First-principles data

compound	symmetry	method	remark	static dielectric constant	measured
ordered CsGaSe0.5Te1.5	C2	DFT (PBEsol)	-	12	-
Ag3FrP2Rb2	R-3m	DFT (PBEsol)	doubtful	13	-
AlP3SiSr	P21	DFT (PBEsol)	-	14	-
α-O7V2Zn2	-	DFT (r2SCAN)	-	9	static permittivity 9.67 (polycrystal, microwave dielectric measurement)
Ba3Cu3O12Sc4	I4/mcm	r2SCAN and HSE06	-	23	-
Ge2Mg2O8Sn	C2/m	DFT (r2SCAN)	-	10	-
BiCoO5P	P21/c	r2SCAN+U and HSE06	-	14	-
triclinic CuO4W	-	r2SCAN+U, with HSE06's ε∞	-	15	-
ordered BeTe0.5Se0.5	P-4m2	DFT (r2SCAN)	-	8	-
ST12 Si	-	DFT (PBEsol)	-	25	Si (diamond, Fd-3m): static permittivity 12
Cu3O2(BO3)	P21/c	PBEsol+U	-	14	-
ordered Cd0.5Zn0.5Te0.25Se0.75	C2	r2SCANh	-	10	-
La2Ni2O5	P42/m	r2SCAN+U	-	16	-
TbBi2O4Br	P4/mmm	DFT (r2SCAN)	-	24	-
GaAlSb2	P-4m2	HSEsol	-	13	-
trigonal Se	P3221	PBE0	-	5	static permittivity 8.5 (hexagonal, 300 K)
In7GaO12	C2/c	DFT (r2SCAN)	-	11	-
AgF5Si	C2/c	DFT (r2SCAN)	-	6	-
Rb2Hf3O6(O2)	P-1	hybrid DFT (HSE06)	-	12	-
BaO8S2Zn	P-3	DFT (PBEsol)	-	9	-
AgAlHg2S4	I-42m	DFT (r2SCAN)	-	16	-
chalcostibite CuS2Sb	Pnma	BLYP	-	19	static permittivity 100 (295 K, at 10 GHz, along chain axis)
Li7O6Sb	R3	DFT (r2SCAN)	-	9	-
wurtzite CdS	P63mc	DFT (r2SCAN)	-	9	static permittivity 10